First-principles data

We ran r²SCAN+rVV10 on tetragonal Ba<sub>4</sub>LaAsS<sub>4</sub> [I4/m] and found that its shear modulus is 29 GPa and its E is 72 GPa. We ran r2SCAN on pyrochlore Sm<sub>2</sub>Sn<sub>2</sub>O<sub>7</sub> and found that its shear modulus is 98.7 GPa, its E is 251 GPa, its Poisson ratio (ν) is 0.27, its density ρ is 7.41 g/cm3, its bulk modulus −V(∂P/∂V) is 185 GPa and its Ranganathan–Ostoja-Starzewski anisotropy index is 0.00. Experiment gives Sm2Sn2O7 (Fd-3m) a bulk modulus of 193.8 GPa (powder, ultrasonic resonance). When orthorhombic Ba<sub>4</sub>Pd<sub>3</sub>Au [Pmm2] is calculated with r2SCAN, the shear modulus is 14.8 GPa, the E is 38.7 GPa, the Poisson ratio (ν) is 0.31, the density ρ is 7.03 g/cm3, the bulk modulus −V(∂P/∂V) is 33.3 GPa and the Ranganathan–Ostoja-Starzewski anisotropy index is 0.23. When triclinic C<sub>10</sub>H<sub>18</sub>Cu<sub>3</sub>N<sub>4</sub>O<sub>16</sub>P<sub>4</sub> [P-1] is calculated with r²SCAN+rVV10, the shear modulus is 20.5 GPa, the E is 53.6 GPa, the Poisson ratio (ν) is 0.31, the density ρ is 2.56 g/cm3, the bulk modulus −V(∂P/∂V) is 38.2 GPa and the Ranganathan–Ostoja-Starzewski anisotropy index is 3.5.